DFT results

With r2SCAN, we obtain for La₅ScMg₄ (space group P4/mmm, #123) an energy above the convex hull of 26 meV per atom, a cohesive energy Ec of 3.13 eV atom⁻¹, a density of states at the Fermi level of 0.99 per eV per atom, an unrenormalised electronic heat capacity coefficient of 23.3 mJ/(mol K²) and a theoretical density of 4.40 g cm⁻³.
With r²SCAN, harmonic, at constant volume, we obtain for TiSnO4 (space group P-421m) a r²SCAN-calculated harmonic lattice heat capacity Cv at 298 K of 111.6 J/(mol K).
With PBEsol+DMFT, we obtain for Zr₂NiGa₃ (space group R3̄m, #166) a Sommerfeld coefficient of 15.420 mJ/(mol K²).
With PBEsol+DMFT, we obtain for ordered V₃Mo₀.₅W₁.₅ (space group Amm2, #38) (in the unit cell of Nb₆MoW₃) a Sommerfeld coefficient of 21.865 mJ/(mol K²).
Calculations on LaCu5P3 (space group Cmcm) with r2SCAN yield an energy above the convex hull of 2 meV per atom, a cohesive energy Ec of 4.24 eV atom⁻¹, a density of states at the Fermi level of 0.25 per eV per atom, an unrenormalised electronic heat capacity coefficient of 5.40 mJ/(mol K²) and a theoretical density of 6.79 g cm⁻³.
Calculations on CaPd6Bi2 (space group P-3m1) with r2SCAN yield an energy above the convex hull of 59 meV per atom, a cohesive energy Ec of 3.84 eV atom⁻¹, a density of states at the Fermi level of 0.49 per eV per atom, an unrenormalised electronic heat capacity coefficient of 10.35 mJ/(mol K²), a theoretical density of 10.72 g cm⁻³ and a formation enthalpy with spin-orbit coupling of -0.322 eV atom⁻¹.
With r2SCAN, we obtain for MgVNi₆ (space group P4/mmm, #123) an energy above the convex hull of 8 meV per atom, a cohesive energy Ec of 4.45 eV atom⁻¹, a density of states at the Fermi level of 0.60 per eV per atom, an unrenormalised electronic heat capacity coefficient of 11.36 mJ/(mol K²) and a theoretical density of 7.91 g cm⁻³.
Calculations on Cr6C (space group C2/m) with PET-OMat, harmonic, at constant volume, on a structure that the potential relaxed and DFT didn't yield a harmonic vibrational heat capacity at T = 298 K using a machine-learning force field (MLFF) of 145.6 J/(mol K).
With r2SCAN, we obtain for AuSn (space group Fm-3m) an energy above the convex hull of 43 meV per atom, a cohesive energy Ec of 3.43 eV atom⁻¹, a density of states at the Fermi level of 0.43 per eV per atom, an unrenormalised electronic heat capacity coefficient of 2.00 mJ/(mol K²), a theoretical density of 11.37 g cm⁻³ and a formation enthalpy with spin-orbit coupling of -0.083 eV atom⁻¹. When AuSn (NiAs type, P63/mmc) is measured, the density is 11.6 g/cm³. When AuSn (P63/mmc) is measured, the formation enthalpy is -30.5 kJ/mol (at 273 K, by metal solution calorimetry).
With r2SCAN, we obtain for LaGeSi (space group Imma) an energy above the convex hull of 17 meV per atom, a cohesive energy Ec of 4.88 eV atom⁻¹, a density of states at the Fermi level of 0.47 per eV per atom, an unrenormalised electronic heat capacity coefficient of 3.36 mJ/(mol K²) and a theoretical density of 5.79 g cm⁻³.
With r2SCAN, we obtain for MgPd₅Si₂ (space group Immm, #71) an energy above the convex hull of 110 meV per atom, a cohesive energy Ec of 4.53 eV atom⁻¹, a density of states at the Fermi level of 0.31 per eV per atom, an unrenormalised electronic heat capacity coefficient of 5.76 mJ/(mol K²) and a theoretical density of 8.09 g cm⁻³.
With r2SCAN, we obtain for Ti8CuSb2 (space group C2/m) an energy above the convex hull of 66 meV per atom, a cohesive energy Ec of 4.51 eV atom⁻¹, a density of states at the Fermi level of 0.77 per eV per atom, an unrenormalised electronic heat capacity coefficient of 19.9 mJ/(mol K²), a theoretical density of 6.05 g cm⁻³ and a formation enthalpy with spin-orbit coupling of -0.287 eV atom⁻¹.
Calculations on Hf₂ZrCo₃ (space group P4/mmm, #123) with PBEsol+DMFT yield a Sommerfeld coefficient of 24.186 mJ/(mol K²).
Calculations on Co₃RuIr₁₂ (space group P4/mmm, #123) with r2SCAN yield an energy above the convex hull of 30 meV per atom, a cohesive energy Ec of 6.61 eV atom⁻¹, a density of states at the Fermi level of 0.81 per eV per atom, an unrenormalised electronic heat capacity coefficient of 30.4 mJ/(mol K²), a theoretical density of 19.63 g cm⁻³ and a formation enthalpy with spin-orbit coupling of 0.002 eV atom⁻¹.
With r²SCAN+rVV10, we obtain for C₁₀H₁₀MnN₈O₆ (space group P1̄, #2) a 50 K vibrational entropy of 42 J/(mol K), a 100 K vibrational entropy of 116 J/(mol K), a 200 K vibrational entropy of 256 J/(mol K), a 298 K vibrational entropy of 382 J/(mol K), a 600 K vibrational entropy of 710 J/(mol K) and a 1000 K vibrational entropy of 1040 J/(mol K).
Calculations on MgMnF₆ (space group R3̄, #148) with a learned potential, harmonic, at constant volume, without any electrons' part, on a structure that the potential relaxed and DFT didn't yield a harmonic vibrational heat capacity at T = 298 K using a machine-learning force field (MLFF) of 155.2 J/(mol K).
Calculations on γ-Ni (-0.75% axial strain in the [111] direction) with PBEsol+DMFT yield a Sommerfeld coefficient of 22.20 mJ/(mol K²). In the lab, unstrained Ni (Fm-3m) shows a Sommerfeld coefficient of 7.02 mJ/(mol K²) (low temperature, low-temperature heat capacity).
With r2SCAN, we obtain for Zr₆Pd₅Cu (space group P1̄, #2) an energy above the convex hull of 67 meV per atom, a cohesive energy Ec of 5.41 eV atom⁻¹, a density of states at the Fermi level of 0.79 per eV per atom, an unrenormalised electronic heat capacity coefficient of 22.3 mJ/(mol K²) and a theoretical density of 8.56 g cm⁻³.
Calculations on ZnGa₆Al (space group C2/m, #12) with r2SCAN yield an energy above the convex hull of 94 meV per atom, a cohesive energy Ec of 2.67 eV atom⁻¹, a density of states at the Fermi level of 0.33 per eV per atom, an unrenormalised electronic heat capacity coefficient of 6.24 mJ/(mol K²) and a theoretical density of 5.93 g cm⁻³.
Calculations on Mo₅As₄ (space group I4/m, #87) with r2SCAN yield a 50 K vibrational entropy of 14.4 J/(mol K), a 100 K vibrational entropy of 68.4 J/(mol K), a 200 K vibrational entropy of 178.2 J/(mol K), a 298 K vibrational entropy of 258.3 J/(mol K), a 600 K vibrational entropy of 408.6 J/(mol K) and a 1000 K vibrational entropy of 521.1 J/(mol K).
With r2SCAN, we obtain for Zr4InSbN2 (space group P-6m2) an energy above the convex hull of 101 meV per atom, a cohesive energy Ec of 5.87 eV atom⁻¹, a density of states at the Fermi level of 0.52 per eV per atom, an unrenormalised electronic heat capacity coefficient of 9.76 mJ/(mol K²), a theoretical density of 7.46 g cm⁻³ and a formation enthalpy with spin-orbit coupling of -1.212 eV atom⁻¹.
Calculations on a-GaCo (atomic ratio Ga:Co = 75:25) with r2SCAN (remark: a learned potential made the glass) yield a phonon entropy at 300 K of 4.34 k_B per atom and a zero point energy EZP of 29.2 meV per atom.
With r2SCAN, we obtain for La2Pt15Au2 (space group R-3m) an energy above the convex hull of 35 meV per atom, a cohesive energy Ec of 5.75 eV atom⁻¹, a density of states at the Fermi level of 0.71 per eV per atom, an unrenormalised electronic heat capacity coefficient of 31.9 mJ/(mol K²), a theoretical density of 17.78 g cm⁻³ and a formation enthalpy with spin-orbit coupling of -0.470 eV atom⁻¹.
Calculations on Cs₂UAsSe₆ (space group P3̄m1, #164) with r²SCAN+rVV10 yield an energy above the convex hull of 106 meV per atom, a cohesive energy Ec of 3.64 eV atom⁻¹, a density of states at the Fermi level of 0.29 per eV per atom, an unrenormalised electronic heat capacity coefficient of 6.8 mJ/(mol K²), a theoretical density of 5.60 g cm⁻³ and a formation enthalpy with spin-orbit coupling of -0.976 eV atom⁻¹.
With PET-OMat, harmonic, on a structure that the potential relaxed and DFT didn't, we obtain for BaRu2O5 (space group R3m) an upper-to-lower edge frequency ratio of the lowest phonon band gap (machine-learning potential, 1 if no gap) of 1.03, a vibrational zero-point energy calculated with a machine learning force field of 58.7 meV per atom and a MLIP vibrational entropy S_vib at 298 K of 176.8 J/(mol K).
With r2SCAN, we obtain for HfCo₅ (space group P6/mmm, #191) an energy above the convex hull of 90 meV per atom, a cohesive energy Ec of 5.08 eV atom⁻¹, a density of states at the Fermi level of 1.05 per eV per atom, an unrenormalised electronic heat capacity coefficient of 14.82 mJ/(mol K²), a theoretical density of 10.27 g cm⁻³ and a formation enthalpy with spin-orbit coupling of -0.082 eV atom⁻¹.
Calculations on TiNiPd₂Pt₂ (space group Pmc2₁, #26) with r2SCAN yield an energy above the convex hull of 19 meV per atom, a cohesive energy Ec of 5.38 eV atom⁻¹, a density of states at the Fermi level of 0.55 per eV per atom, an unrenormalised electronic heat capacity coefficient of 7.86 mJ/(mol K²), a theoretical density of 13.74 g cm⁻³ and a formation enthalpy with spin-orbit coupling of -0.554 eV atom⁻¹.
With r²SCAN+rVV10, we obtain for YBiTe₃ (space group R3m, #160) a molar heat capacity at constant volume at 50 K of 69.0 J/(mol K), a molar heat capacity at constant volume at 100 K of 104.0 J/(mol K), a molar heat capacity at constant volume at 200 K of 119.0 J/(mol K), a molar heat capacity at constant volume at 298 K of 122.0 J/(mol K), a molar heat capacity at constant volume at 600 K of 124.0 J/(mol K) and a molar heat capacity at constant volume at 1000 K of 124.5 J/(mol K).
With r²SCAN+rVV10, we obtain for Li₄Ba₃Sb₄ (space group Immm, #71) an energy above the convex hull of 0.0 meV per atom, a cohesive energy Ec of 3.29 eV atom⁻¹, a density of states at the Fermi level of 0.06 per eV per atom, an unrenormalised electronic heat capacity coefficient of 1.6 mJ/(mol K²), a theoretical density of 4.90 g cm⁻³ and a formation enthalpy with spin-orbit coupling of -1.073 eV atom⁻¹.
With r²SCAN+rVV10, we obtain for K3Au3Sb2 (space group R-3m) a 50 K vibrational entropy of 94.4 J/(mol K), a 100 K vibrational entropy of 195.2 J/(mol K), a 200 K vibrational entropy of 321.6 J/(mol K), a 298 K vibrational entropy of 398.4 J/(mol K), a 600 K vibrational entropy of 536.8 J/(mol K) and a 1000 K vibrational entropy of 638.4 J/(mol K).
Calculations on Mn₃Cr₂Ge₃O₁₂ garnet with harmonic phonons (r²SCAN+U, with PBEsol+U's Born charges) yield a vibrational contribution to the entropy at T = 298 K from r2SCAN with a Hubbard U correction of 374 J/(mol K), a CV at 298 K (harmonic, r²SCAN+U) of 372 J/(mol K), a r2SCAN+U frequency of the lowest cell-doubling zone-boundary phonon (imaginary modes listed as negative) of 63 1/cm, an ω_upper/ω_lower of the lowest-lying phonon gap (r2SCAN+U, 1 if none) of 1.15, a highest zone-centre mode frequency from r²SCAN+U, neglecting LO–TO splitting of 845 1/cm and a frequency of the most unstable phonon mode from r²SCAN+U (negative, or 0 if all modes are stable) of 0 1/cm.
Calculations on a TaNiP(100) slab (space group Pnma, #62) (6.0 Å thick layer) with PBEsol+DMFT yield a Sommerfeld coefficient of 5.400 mJ/(mol K²).